At the r2SCAN level, Na3IrO4 (space group Cmmm, #65) (absolute temperature 300 K) shows a frequency below which heat is carried in 100 nm grains (50%) of 130 cm-1 and a frequency below which heat is carried in 100 nm grains (90%) of 429 cm-1.
According to r2SCAN+rVV10, cubic AlP(110) covered by cubic GaP(110) has a work of separation of 2.21 J/m², a shortest distance across of 2.36 Å and an interface dipole of 0.141 eV.
According to r2SCAN, neutral Nb_{Al} in Nb2Cr3Al (space group R-3m, #166) (relative to the pure elements, supercell of 24 atoms) has a formation energy of 1.7 eV.
According to r2SCAN, Pb2Sn2S3Te (space group Pmm2, #25) (ε = -3.6% along [100], all other strain components zero) has a mean distance to the nearest neighbour of 2.842 Å, a shortest distance from Sn to its first shell of neighbours of 2.749 Å and a longest distance from Sn to its first shell of neighbours of 3.209 Å.
According to r2SCAN+rVV10 with HSE06 band edges, Cmc21 Gd3GaO6(110) on P4/nmm BiOF(001) (remark: 4f levels left out) has a valence offset (film less substrate) of 0.71 eV.
At the r2SCAN level, Sc4Nb2Sn3C3 (space group C2/c, #15) shows an electrons per atom (filled shells, Sn 5p) of 2.8, a band centre from the Fermi level (filled shells, Sn 5p) of -2.91 eV, an electrons per atom (filled shells, C 2p) of 3.3 and a band centre from the Fermi level (filled shells, C 2p) of -3.18 eV.
At the r2SCAN+U level, Sr3ScCrO6 (space group R-3c, #167) (absolute temperature 600 K) shows a median free path (heat carriers) of 8.2 nm, a median speed (heat carriers) of 3.4 km/s and a median lifetime (heat carriers) of 2.8 ps.
According to r2SCAN with HSE06 band edges, Na_{Ca} in calcium dihydrogen pyrophosphate (CaH2P2O7) (space group C2/c, #15) (remark: further charges may be stable) has a unpaired electrons (charge 0) of 1 and a unpaired electrons (charge -1) of 0.00.
At the HSE06 level, BaRh (space group P63/mmc) shows a bulk modulus of 48 GPa.
At the r2SCAN level, Zr4ON3F5 (space group P21/c, #14) shows a nearest neighbours (Zr–N) of 2.06 Å, a nearest neighbours (Zr–O) of 2.11 Å and a nearest neighbours (Zr–F) of 2.13 Å.
According to r2SCAN, zircon-type yttrium vanadate has a depth of the self-trapped electron's level of 1.28 eV, an electron self-trapping energy of 0.39 eV and a self-trapping energy of an electron on a metal or metalloid of 0.39 eV.
At the HSE06 level, K2GeTe3O12 (space group R-3m, #166) shows a calculated least direct gap of 2.94 eV, a calculated band gap with spin-orbit coupling of 2.70 eV and a calculated least direct gap with spin-orbit coupling of 2.95 eV.
According to r2SCAN with HSE06 band edges, Cl on O's site in wurtzite BeO (space group P63mc) has a transition level above valence band (+1/0) of 8.45 eV, a transition level below conduction band (+1/0) of 1.12 eV, a transition level above valence band (0/-1) of 8.47 eV and a transition level below conduction band (0/-1) of 1.10 eV.
At the r2SCAN level, the (010) surface of CrB-type YSi (space group Cmcm) (remark: on (010), next to Si and Y) shows an energy of N2's fragments side by side in r2SCAN of -1.91 eV.
At the r2SCAN+rVV10 level, C13H23ClO (space group P21, #4) shows a hole mass (along b) of 12 m_e and a hole mass (at 2° from a) of 14 m_e.
At the vdW-DF-C09 level, the (110) facet of Sc5Fe (space group C2/m, #12) (12.2 Å thick) shows a density of states within about 0.2 eV of the Fermi level of 1.454 states/eV per atom.
At the HSE06 level, neutral V_{Y} (site 2 of 2) in Y3Sc4N7 (space group Immm, #71) (28-atom supercell) (remark: doubtful: the moment doesn't fit the electron count, so bands are partly filled on this k-mesh) shows a calculated widest gap near the Fermi level of 0.876 eV, a calculated gap between filled and empty levels of 0.000 eV, a net spin moment of the cell of 0.500 μB and a largest spin moment on one atom of 0.238 μB.
According to PBEsol, Zr4SiSn (space group I422) has a resistivity times mean free path, ρλ (in the basal plane) of 26.99 10⁻¹⁶ Ω m², a resistivity times mean free path, ρλ (along c) of 14.49 10⁻¹⁶ Ω m², a Poisson's ratio (Hill average) of 0.229, a longitudinal speed of sound in a polycrystal of 5.794 km/s, a transverse speed of sound in a polycrystal of 3.436 km/s and an elastic Debye temperature of 413.6 K.
At the r2SCAN+rVV10 level, LiSr3AlSb2Se2 (space group P2/m, #10) shows a net magnetic moment of 0.0 μB per atom.
At the r2SCAN+rVV10 level, C5H4AgN2O6Re (space group P21/c) shows an elastic constant (C11) of 32.9 GPa, an elastic constant (C12) of 18.7 GPa, an elastic constant (C13) of 23.3 GPa, an elastic constant (C22) of 22.4 GPa, an elastic constant (C23) of 13.3 GPa and an elastic constant (C33) of 59.5 GPa.
According to r2SCAN+rVV10, Mg4TeSe3 (space group R3m, #160) has a gap slope with pressure of 54.4 meV/GPa, a calculated gap slope with log volume of -2.55 eV, a calculated least direct gap slope with log volume of -2.55 eV and a hydrostatic bulk modulus of 46.9 GPa.
At the r2SCAN+U level, BaYCuFeO5 (space group P4mm, #99) shows a nearest neighbours (Fe–O) of 1.85 Å, a nearest neighbours (Cu–O) of 1.94 Å, a nearest neighbours (Y–O) of 2.37 Å and a nearest neighbours (Ba–O) of 2.76 Å.
According to revTPSS, C15 ZrV2 has a longitudinal speed of sound of 5.00 km/s, a transverse speed of sound of 1.30 km/s and a Debye temperature of 174 K. Measurements on ZrV2 (Fd-3m) find a Debye temperature of 229.5 K (polycrystal, 295 K, from elastic constants, resonant ultrasound spectroscopy).
According to PET-MAD-S 1.6+D3(BJ) (machine-learned potential), a sheet of MgSnAt4 (space group C2/m) (1 layer) has a cleavage energy of 0.2 J/m².
According to r2SCAN, Na3BeF5 (space group P-43m, #215) has a net magnetic moment of 0.0 μB per atom.
According to r2SCAN+rVV10, LaNb3O9 (space group C2/m, #12) has a formation energy of -3.1 eV per atom.
According to r2SCAN, AgAuCr2Se4 (space group P-6m2, #187) has a shear modulus of 17.8 GPa, a Young's modulus of 48.9 GPa, a Poisson ratio of 0.38, a density of 6.64 g/cm³, a hydrostatic bulk modulus of 58.4 GPa and a universal anisotropy index of 11.
At the r2SCAN+rVV10 level, MgIn2Se2S2 (space group R-3m, #166) shows a layer thickness between outermost nuclei of 9.81 Å, a layer strain when freed of 0.0 %, a layer spacing in the crystal of 12.98 Å and a shortest contact between layers of 3.92 Å.
At the SevenNet-l3i5 (machine-learned potential) level, PdIn (space group Pm-3m, #221) (ε = +1.6% along [110], all other strain components zero) shows a lowest optical phonon at the zone centre (negative if imaginary) of 109.7 cm⁻¹.
According to r2SCAN + SOC, HoAgPb (space group P63mc, #186) (remark: The undoped crystal's own electrons and holes change the coefficient by 10 μV/K or more up to 10²⁰ per cm³ at 300 K, up to 10²¹ at 600 K and up to 10²¹ at 900 K, and the second set's often at heavier doping and lower temperature too. Those values, of which some even have their sign reversed, hang on the overlap, and on giving electrons and holes the same relaxation time. r2SCAN can close a real gap) has a undoped conductivity over relaxation time (300 K) of 67 ×10¹⁸ per Ω m s, a undoped conductivity over relaxation time (600 K) of 67 ×10¹⁸ per Ω m s and a undoped conductivity over relaxation time (900 K) of 68 ×10¹⁸ per Ω m s.
According to PET-OMat-S (machine-learned potential), Ti2Al3Co3 (space group R-3m, #166) (remark: without LO-TO splitting) has a highest zone-center phonon frequency of 407 cm⁻¹.
At the r2SCAN level, LaTaSi3 (space group P63/mmc, #194) shows a unscreened plasma energy of free electrons of 3.28 eV, a least unscreened plasma energy over polarisations of 3.03 eV, a lowest plasmon of 16.30 eV, a sunlight absorbed by an opaque piece of 50 %, a daylight through a 10 nm film of 21 % and a width of hyperbolic range of 0.00 eV.